Simulation summary

tetragonal Ti<sub>2</sub>VRu<sub>3</sub> (P4/mmm); r²SCAN; E<sub>hull</sub>: 20 meV/atom; E<sub>coh</sub>: 6.14 eV/atom; total density of states (TDOS) at E<sub>F</sub>: 0.38 per eV per atom; bare linear specific-heat coefficient γ<sub>b</sub>: 5.34 mJ/(mol K²); crystal density: 8.85 g/cm3
monoclinic Ca<sub>8</sub>Ir<sub>2</sub>Ag (Cm); r²SCAN; E<sub>hull</sub>: 47 meV/atom; E<sub>coh</sub>: 3.33 eV/atom; total density of states (TDOS) at E<sub>F</sub>: 0.49 per eV per atom; bare linear specific-heat coefficient γ<sub>b</sub>: 12.8 mJ/(mol K²); crystal density: 4.11 g/cm3; ΔH<sub>f</sub> (incl. SOC): -0.238 eV/atom
Ca2Pd4As3P (P-4m2); r²SCAN; E<sub>hull</sub>: 61 meV/atom; E<sub>coh</sub>: 4.04 eV/atom; total density of states (TDOS) at E<sub>F</sub>: 0.42 per eV per atom; bare linear specific-heat coefficient γ<sub>b</sub>: 9.8 mJ/(mol K²); crystal density: 6.76 g/cm3
orthorhombic Sc<sub>3</sub>Sb<sub>2</sub> (Pnma); r²SCAN; E<sub>hull</sub>: 42 meV/atom; E<sub>coh</sub>: 4.40 eV/atom; total density of states (TDOS) at E<sub>F</sub>: 0.68 per eV per atom; bare linear specific-heat coefficient γ<sub>b</sub>: 8.05 mJ/(mol K²); crystal density: 5.10 g/cm3; ΔH<sub>f</sub> (incl. SOC): -0.961 eV/atom
tetragonal Ti<sub>2</sub>Fe<sub>5</sub>AlB<sub>2</sub> (P4/mbm); r²SCAN; E<sub>hull</sub>: 153 meV/atom; E<sub>coh</sub>: 5.19 eV/atom; total density of states (TDOS) at E<sub>F</sub>: 0.60 per eV per atom; bare linear specific-heat coefficient γ<sub>b</sub>: 14.2 mJ/(mol K²); crystal density: 6.54 g/cm3
monoclinic AgPd<sub>2</sub>O<sub>4</sub> (C2/m); r²SCAN; E<sub>hull</sub>: 123 meV/atom; E<sub>coh</sub>: 3.56 eV/atom; total density of states (TDOS) at E<sub>F</sub>: 0.44 per eV per atom; bare linear specific-heat coefficient γ<sub>b</sub>: 7.35 mJ/(mol K²); crystal density: 6.70 g/cm3
monoclinic La<sub>4</sub>IrPtAu<sub>2</sub> (P2/m); r²SCAN; E<sub>hull</sub>: 32 meV/atom; E<sub>coh</sub>: 5.38 eV/atom; total density of states (TDOS) at E<sub>F</sub>: 0.54 per eV per atom; bare linear specific-heat coefficient γ<sub>b</sub>: 10.24 mJ/(mol K²); crystal density: 9.81 g/cm3; ΔH<sub>f</sub> (incl. SOC): -0.935 eV/atom
tetragonal AuPb<sub>3</sub> (I-42m); r²SCAN; E<sub>hull</sub>: 1 meV/atom; E<sub>coh</sub>: 3.03 eV/atom; total density of states (TDOS) at E<sub>F</sub>: 0.45 per eV per atom; bare linear specific-heat coefficient γ<sub>b</sub>: 4.20 mJ/(mol K²); crystal density: 12.36 g/cm3; ΔH<sub>f</sub> (incl. SOC): -0.045 eV/atom [experiment: density 12.8 g/cm³ (tetragonal), formation enthalpy -6.41 kJ/mol (at 298 K, by solution calorimetry in liquid lead)]
monoclinic Ho<sub>8</sub>Rh<sub>5</sub>C<sub>12</sub> (C2/m); r²SCAN; E<sub>hull</sub>: 11 meV/atom; total density of states (TDOS) at E<sub>F</sub>: 0.19 per eV per atom; bare linear specific-heat coefficient γ<sub>b</sub>: 11.2 mJ/(mol K²); crystal density: 9.21 g/cm3
monoclinic AgBiSn<sub>2</sub>Te<sub>4</sub> (P2/m); r²SCAN+rVV10; E<sub>hull</sub>: 38 meV/atom; E<sub>coh</sub>: 3.04 eV/atom; total density of states (TDOS) at E<sub>F</sub>: 0.12 per eV per atom; bare linear specific-heat coefficient γ<sub>b</sub>: 2.16 mJ/(mol K²); crystal density: 7.30 g/cm3; ΔH<sub>f</sub> (incl. SOC): -0.188 eV/atom
tetragonal NdGa<sub>2</sub>Al<sub>2</sub> (I4/mmm); r²SCAN; E<sub>hull</sub>: 4 meV/atom; total density of states (TDOS) at E<sub>F</sub>: 0.40 per eV per atom; bare linear specific-heat coefficient γ<sub>b</sub>: 4.75 mJ/(mol K²); crystal density: 5.72 g/cm3
hexagonal Hf<sub>3</sub>Ni<sub>2</sub>AuZn<sub>3</sub> (P-62m); r²SCAN; E<sub>hull</sub>: 0.0 meV/atom; E<sub>coh</sub>: 4.48 eV/atom; total density of states (TDOS) at E<sub>F</sub>: 0.56 per eV per atom; bare linear specific-heat coefficient γ<sub>b</sub>: 11.88 mJ/(mol K²); crystal density: 12.09 g/cm3; ΔH<sub>f</sub> (incl. SOC): -0.467 eV/atom
orthorhombic ordered In<sub>0.25</sub>Ga<sub>0.75</sub> (Cmcm); r²SCAN; E<sub>hull</sub>: 75 meV/atom; E<sub>coh</sub>: 2.65 eV/atom; total density of states (TDOS) at E<sub>F</sub>: 0.34 per eV per atom; bare linear specific-heat coefficient γ<sub>b</sub>: 0.81 mJ/(mol K²); crystal density: 6.60 g/cm3
hexagonal YAgPb (P-62m); r²SCAN; E<sub>hull</sub>: 20 meV/atom; E<sub>coh</sub>: 3.77 eV/atom; total density of states (TDOS) at E<sub>F</sub>: 0.13 per eV per atom; bare linear specific-heat coefficient γ<sub>b</sub>: 0.93 mJ/(mol K²); crystal density: 9.09 g/cm3; ΔH<sub>f</sub> (incl. SOC): -0.515 eV/atom
Ca6PdSb2 (P-62m); r²SCAN+rVV10; E<sub>hull</sub>: 51 meV/atom; E<sub>coh</sub>: 3.43 eV/atom; total density of states (TDOS) at E<sub>F</sub>: 0.47 per eV per atom; bare linear specific-heat coefficient γ<sub>b</sub>: 9.90 mJ/(mol K²); crystal density: 3.67 g/cm3; ΔH<sub>f</sub> (incl. SOC): -0.835 eV/atom
cubic FeIrAl<sub>2</sub> (Fm-3m); r²SCAN; E<sub>hull</sub>: 40 meV/atom; E<sub>coh</sub>: 5.38 eV/atom; total density of states (TDOS) at E<sub>F</sub>: 0.57 per eV per atom; bare linear specific-heat coefficient γ<sub>b</sub>: 5.40 mJ/(mol K²); crystal density: 9.87 g/cm3; ΔH<sub>f</sub> (incl. SOC): -0.630 eV/atom